According to r2SCAN+U, LiCrSiO4 (space group Cmcm) (element: Li) has an energy above hull after full Li removal of 177 meV atom⁻¹. At the PBE+D3(BJ) level, 2H-SnS2 (space group P-3m1) (+0.75% biaxial strain in the (0001) plane) shows an elastic constant C33 of 30.21 GPa, an elastic constant C44 of 12.16 GPa, a strain-induced change in total energy of 1.008 meV atom⁻¹, an avg. in-plane stress (+ = tension) of 1.044 GPa and a Poisson's ratio from the Hill-averaged bulk and shear moduli of 0.231. Measurements on unstrained SnS2 (2H (also labelled 1T), trigonal berndtite, P-3m1) find a C33 of 39 GPa (single crystal, 295 K, rho*v_L^2 from time-domain Brillouin scattering velocity). At the r2SCAN level, ZrBeSi (zirconium beryllium silicide) (space group No. 194) shows an atomic volume of 14.5 Å3/atom. At the r2SCAN level, NaLi4N (space group R-3m) shows an atomic volume of 18.0 Å3/atom. According to PBEsol+DMFT at 600 K with a fixed double counting, ZrFe5 intermetallic (space group No. 216) (double counting: fixed, kelvin: 600) has a relative DMFT spectral weight of the magnetic ions at the poorer gap edge (taken as 0 for no gap or a gap set by a wide band) of 0.0 %. At the HSE06 level, a (11-20)-oriented surface of HgZnTe2 (mercury zinc telluride) (space group No. 160) (8.8 Å thick layer) shows a theoretical lowest direct band-gap energy E_dir of 1.896 eV. At the PBEsol level, Rb8Pd3Sb8 (rubidium palladium antimonide) (space group No. 12) shows a theoretical smallest valence-to-conduction band separation at the same k-point of 0.53 eV. At the r2SCAN level, Sr2Ni3Sb2O12 (space group No. 149) (remark: the magnetic order is undecided) shows a magnetic moment of 0.00 μ_B/atom. According to r2SCAN+rVV10, BaSn4Te5 (barium tin telluride) (space group No. 166) has a theoretical smallest valence-to-conduction band separation at the same k-point of 0.53 eV. At the PBE level, Li2AgIn2 intermetallic (space group No. 160) shows a formation energy of -0.25 eV/atom. At the r2SCAN level, zinc-blende CdSe (space group F-43m) shows an atomic volume of 28.8 Å3/atom. As measured, CdSe (P63mc) has a volume of 28.05 Å³/atom (diffraction). At the PBEsol level, VCd3 intermetallic (space group No. 139) shows a lowest q = 0 optical phonon frequency ν_opt (minus sign if imaginary) of 94.44 cm-1.